Calculated properties

| Crystal | Symmetry | Case | Method | Mean coefficient of linear thermal expansion at T = 300 K [10⁻⁶/K] | Grüneisen parameter at 300 K | Heat capacity at constant pressure (300 K) [J/(mol K)] | Third-law entropy at 298.15 K [J/(mol K)] | experiment |
|---|---|---|---|---|---|---|---|---|
| rutile SnO2 | P42/mnm | - | PBEsol | 3.737 | 0.817 | 56.64 | 55.20 | linear thermal expansion coefficient = 4 10⁻⁶/K (tetragonal), Grüneisen parameter = 0.88, heat capacity = 52.59 J/(mol K) (cassiterite, 298 K), standard entropy = 11.6 cal/(mol K) (298 K) |
| rock-salt NbC | - | - | PBEsol | 5.350 | 1.855 | 37.24 | 33.96 | linear thermal expansion coefficient = 6.84 10⁻⁶/K (face-centred cubic), heat capacity = 36.8 J/(mol K) (298 K), standard entropy = 8.9 cal/(mol K) (298 K) |
| rock-salt CaO | Fm-3m | - | PBE | 13.05 | 1.651 | 43.48 | 41.98 | linear thermal expansion coefficient = 12.6 10⁻⁶/K (cubic), Grüneisen parameter = 1.35 (300 K), heat capacity = 42.8 J/(mol K) (lime, 298 K), standard entropy = 38.1 J/(mol K) (cubic, 298 K) |
| HgPb3F8 (mercury lead fluoride) | Pm-3m, cubic | - | PBEsol | 25.61 | 2.667 | 299.2 | 433.1 | - |
| Ga1 Ge1 H1 Sr1 | P3m1, trigonal | - | PET-OMAD-S (machine-learned potential) | 19.20 | 1.505 | 79.88 | 118.96 | - |
| cubic SrF2 | Fm-3m, cubic | - | PET-OMAD-S (machine-learned potential) | 18.89 | 1.760 | 70.17 | 82.74 | linear thermal expansion coefficient = 18.4 10⁻⁶/K (293 K), Grüneisen parameter = 1.62 (298 K, from thermal expansion, thermal and elastic data), heat capacity = 69.99 J/(mol K) (298.15 K, evaluated compilation), standard entropy = 82.13 J/(mol K) (298 K) |
| B2 YIn | - | - | PET-OMAD-S (machine-learned potential) | 16.14 | 1.793 | 49.92 | 87.90 | - |
| ordered CuI0.75Cl0.25 | P-43m, cubic | - | PBEsol | 14.37 | 1.321 | 49.18 | 87.38 | - |
| rock-salt ScN | Fm-3m, cubic | pressurized to 6 GPa | PET-OMAD-S (machine-learned potential) | 7.341 | 1.736 | 36.96 | 27.86 | ScN (Fm-3m) at ambient pressure: heat capacity = 37 J/(mol K), standard entropy = 29.7 J/(mol K) (298.15 K); ScN (face-centred cubic, Fm-3m) at ambient pressure: linear thermal expansion coefficient = 8.4 10⁻⁶/K (293 to 1343 K) |
| rock-salt BaO | - | - | PET-OMAD-S (machine-learned potential) | 17.94 | 2.078 | 48.72 | 74.94 | linear thermal expansion coefficient = 12.8 10⁻⁶/K (NaCl type, mean coefficient on heating, labelled alpha-1000), Grüneisen parameter = 1.598 (rock salt, 296 K), heat capacity = 47.78 J/(mol K), standard entropy = 70.2 J/(mol K) (298 K) |
| LiI | Fm-3m | - | PET-OMAD-S (machine-learned potential) | 37.50 | 1.586 | 50.36 | 83.82 | linear thermal expansion coefficient = 59.4 10⁻⁶/K (293 K), Grüneisen parameter = 2.26 (rock salt, single crystal, 295 K, thermodynamic), heat capacity = 51 J/(mol K) (298.15 K, evaluated compilation), standard entropy = 86.8 J/(mol K) (298.15 K, evaluated compilation) |
| B2 CsI | - | - | PBEsol | 50.44 | 2.154 | 54.48 | 122.94 | linear thermal expansion coefficient = 50 10⁻⁶/K (cubic, single crystal), Grüneisen parameter = 1.94, heat capacity = 52.8 J/(mol K) (CsCl type), standard entropy = 122.2 J/(mol K) (cubic, 298 K) |
| Ba | Im-3m | - | PBEsol | 19.52 | 0.737 | 26.05 | 62.63 | linear thermal expansion coefficient = 19 10⁻⁶/K (bcc, 273 to 373 K), Grüneisen parameter = 0.9 (bcc), heat capacity = 28.07 J/(mol K) (bcc, 298 K), standard entropy = 63.2 J/(mol K) (298 K) |
| ZnSe (zinc selenide) | - | - | PBE | 8.695 | 0.885 | 47.88 | 74.42 | linear thermal expansion coefficient = 7.6 10⁻⁶/K (300 K), Grüneisen parameter = 0 (zincblende, low-temperature limit, from thermal expansion), heat capacity = 49 J/(mol K) (polycrystal, CVD), standard entropy = 16.8 cal/(mol K) (298 K) |
| GaAs (gallium arsenide) | - | pressurized to 8 GPa | PBEsol | 2.466 | 0.422 | 45.72 | 63.66 | GaAs (F-43m): linear thermal expansion coefficient = 5.8 10⁻⁶/K (undoped); GaAs (F-43m) at ambient pressure: Grüneisen parameter = 0.75 (high-temperature value, thermal expansion), standard entropy = 64.26 J/(mol K) (298 K); GaAs (zincblende, F-43m) at ambient pressure: heat capacity = 50.6 J/(mol K) (300 K) |
| rock-salt TaC | - | pressurized to 4 GPa | PET-OMAD-S (machine-learned potential) | 6.183 | 2.146 | 36.86 | 46.36 | TaC (Fm-3m) at ambient pressure: linear thermal expansion coefficient = 6.5 10⁻⁶/K (ceramic, hot pressed), heat capacity = 36.72 J/(mol K) (298 K, quoted from the NIST Chemistry WebBook), standard entropy = 42.28 J/(mol K) (298 K, compiled thermochemical value) |
| Na | P63/mmc | - | PET-OMAD-S (machine-learned potential) | 50.10 | 1.081 | 25.72 | 47.45 | Na (Im-3m): Grüneisen parameter = 1.25 (298 K, from thermal expansion data), heat capacity = 28.3 J/(mol K) (298 K), standard entropy = 51.3 J/(mol K) (298.15 K, evaluated compilation); Na (bcc, Im-3m): linear thermal expansion coefficient = 69.6 10⁻⁶/K (298 K) |
| rock-salt ScSb | Fm-3m | - | PET-OMAD-S (machine-learned potential) | 13.47 | 1.702 | 48.46 | 71.40 | - |
| half-Heusler MgAgSb | - | - | PET-OMAD-S (machine-learned potential) | 19.83 | 2.079 | 74.79 | 121.65 | linear thermal expansion coefficient = 21 10⁻⁶/K (300 to 693 K, high-temperature powder X-ray diffraction) |
| rock-salt SnTe | Fm-3m | - | PET-OMAD-S (machine-learned potential) | 15.87 | 1.568 | 50.30 | 99.94 | linear thermal expansion coefficient = 21.3 10⁻⁶/K (298 K), heat capacity = 12.422 cal/(mol K) (298 K), standard entropy = 98.7 J/(mol K) (298 K) |
| antifluorite Mg2Si | - | - | PBEsol | 13.91 | 1.325 | 68.61 | 76.77 | linear thermal expansion coefficient = 14.8 10⁻⁶/K (CaF2 type), Grüneisen parameter = 1.32 (high-temperature value, thermal expansion), heat capacity = 70.29 J/(mol K) (290 to 373 K, mean over 17-100 C), standard entropy = 18 cal/(mol K) (298 K) |
| AlIn3Sb4 | P-43m | - | PET-OMAD-S (machine-learned potential) | 6.124 | 0.660 | 191.60 | 331.04 | - |
| Pt3Au intermetallic | Pm-3m, cubic | - | PBEsol | 9.144 | 2.640 | 101.96 | 166.36 | - |
| ScInSi2O7 | C2 | - | PET-OMAD-S (machine-learned potential) | 2.344 | 0.462 | 188.3 | 179.0 | - |